| Crystal | Space group | System | Method | Remark | Electron effective mass m* [mₑ] | observed |
|---|---|---|---|---|---|---|
| BeRbP | P6$_3$/mmc, no. 194 | - | LMBJ | - | 0.43 | - |
| magnesium thioindate (MgIn$_2$S$_4$) | R$\bar{3}$m, no. 166 | - | r2SCAN+D3(BJ) | - | 0.21 | - |
| Rh$_2$ZnSe$_4$ | Fd$\bar{3}$m, no. 227 | - | r2SCAN meta-GGA | - | 0.34 | - |
| CrBr$_2$F$_2$ | Cmmm, no. 65 | - | r2SCAN+U+rVV10 | - | 0.11 | - |
| Mn$_2$HfBa$_3$O$_9$ | P$\bar{3}$m1, no. 164 | +4.5% shear strain between [0001] and [11-20] | r2SCAN meta-GGA | doubtful | 0.61 | - |
| MgGeO3 | R32 | - | r2SCAN+rVV10 | - | 0.33 | - |
| PmK$_3$Cl$_6$ | P2$_1$/c, no. 14 | - | r2SCAN+rVV10 | - | 23.00 | - |
| Cs$_3$BS$_3$ | P2$_1$/c, no. 14 | - | r2SCAN+rVV10 | - | 2.00 | - |
| Ag2MgSiS4 | I-42m | - | r2SCAN meta-GGA | - | 0.27 | - |
| AgS2O6Cl2 | P-1 | - | r2SCAN+rVV10 | - | 9.00 | - |
| Ca$_2$TlLiCl$_6$ | R3, no. 146 | - | r2SCAN+rVV10 | - | 1.10 | - |
| MnGe4Te5 | I4 | - | HISS | not the ground state | 0.18 | - |
| C7H6N4S3 | P-1 | - | r2SCAN+D3(BJ) | doubtful: the cell isn't fully relaxed | 2.57 | - |
| UCe$_3$Li$_3$Se$_8$ | R$\bar{3}$m, no. 166 | - | r2SCAN+rVV10 | - | 6.10 | - |
| C$_{18}$H$_{13}$Cl$_2$N$_3$OS | P$\bar{1}$, no. 2 | - | r2SCAN+rVV10 | - | 10.00 | - |
| LiSrC3O3N3 | C2/c | - | r2SCAN meta-GGA | - | 2.50 | - |
| Cs3Rb4NaCl8 | R-3m | - | r2SCAN+rVV10 | - | 0.45 | - |
| In$_2$Sc$_2$YN$_5$ | R3m, no. 160 | - | GGA-PBEsol | - | 0.35 | - |
| Zn$_2$CaF$_6$ | P$\bar{3}$1m, no. 162 | - | r2SCAN meta-GGA | - | 0.55 | - |
| AlCaNaSi$_2$O$_7$ | P2$_1$, no. 4 | - | r2SCAN meta-GGA | - | 0.48 | - |
| Ta$_2$BaAs$_2$O$_{11}$ | R$\bar{3}$m, no. 166 | +3% shear strain between [1-100] and [11-20] | GGA-PBEsol | - | 0.61 | - |
| Cs3RbI4 | Cmmm | - | MS1 | - | 0.38 | - |
| BeHgMgS$_3$ | P3m1, no. 156 | - | DFT-LDA | - | 0.19 | - |
| LaBiSe3 | Cmcm | - | r2SCAN+rVV10 | - | 0.67 | - |
| Zr$_2$MgNa$_2$Se$_6$ | C2/m, no. 12 | - | r2SCAN+rVV10 | - | 0.74 | - |
| Sn$_4$Al$_2$O$_{11}$ | P$\bar{1}$, no. 2 | - | GGA-PBEsol | - | 0.25 | - |
| AgBaF$_5$ | P$\bar{1}$, no. 2 | - | r2SCAN meta-GGA | - | 16.00 | - |
| CaMg14TiO16 | Pmmm | - | r2SCAN+U | - | 0.37 | - |
| Be$_3$MgSeTe$_3$ | R3m, no. 160 | - | GGA-PBEsol | - | 0.37 | - |
| C$_{14}$H$_{10}$CoN$_8$O$_2$ | C2/m, no. 12 | - | r2SCAN+rVV10 | - | 23.00 | - |
| AgAlSiO4 | I-4 | - | SCAN | - | 0.46 | - |
| molybdenum(IV) selenide (MoSe$_2$) | P$\bar{6}$m2, no. 187 | at 1.5 GPa | GFN1-xTB (tight binding) | doubtful: it relaxed to a cell whose proportions differ from the given one's by over 8% | 1.15 | MoSe2 (1H monolayer, P63/mmc): electron mass 0.8 m_e (monolayer, temperature dependence of Shubnikov-de Haas oscillation amplitude) |